crystal & space group & system & functional & volume per atom [A^3/atom] & experimental value \\
\hline
In2GaAl2BAs6 & P1 & Cm order with 30% unlike pairs & r2SCAN & 22.8 & - \\
RhIrTe₄ (rhodium iridium telluride) & P2/m & - & r2SCAN+rVV10 & 24.2 & - \\
CrB-type NbB & Cmcm & +1% biaxial strain in the (010) plane & r2SCAN & 11.6 & unstrained NbB (Cmcm): volume 11.39 Å³/atom (diffraction) \\
Cs3La(AsO4)2 & P-3m1 & - & r2SCAN & 20.2 & - \\
Zn₃N₂ (zinc nitride) & P6₃/mmc & - & HSE06 & 11.7 & - \\
Zr5NbC2N4 & Amm2 & - & PBEsol & 13.0 & - \\
Ta-Ni-Ir-Zn compound TaNiIrZn & F4̄3m & - & r2SCAN & 14.1 & - \\
skutterudite CeP₁₂Ru₄ & - & - & LDA & 14.9 & - \\
LiSm₂FeO₆ (lithium samarium iron oxide) & R3̄ & - & r2SCAN+U & 10.7 & - \\
OsO₄ (osmium oxide) & C2/c & - & r2SCAN & 16.1 & OsO4 (C2): volume 16.43 Å³/atom (diffraction) \\
Cl₂GdH & P6₃/mmc & - & r2SCAN+rVV10 & 20.0 & - \\
Bi₂CsMg₄Sb & P4/mmm & - & r2SCAN+D3(BJ)-ATM & 32.5 & - \\
Mg3Rh2Cu & P4/mmm & - & vdW-DF2 & 16.1 & - \\
Y₂TiFe₃Ge₄ (yttrium titanium iron germanide) & C222 & - & PBEsol & 16.5 & - \\
SrY₂H₈ (strontium yttrium hydride) & Immm & - & r2SCAN & 10.3 & - \\
NaDyF₄ (sodium dysprosium fluoride) & P3 & - & r2SCAN & 11.9 & - \\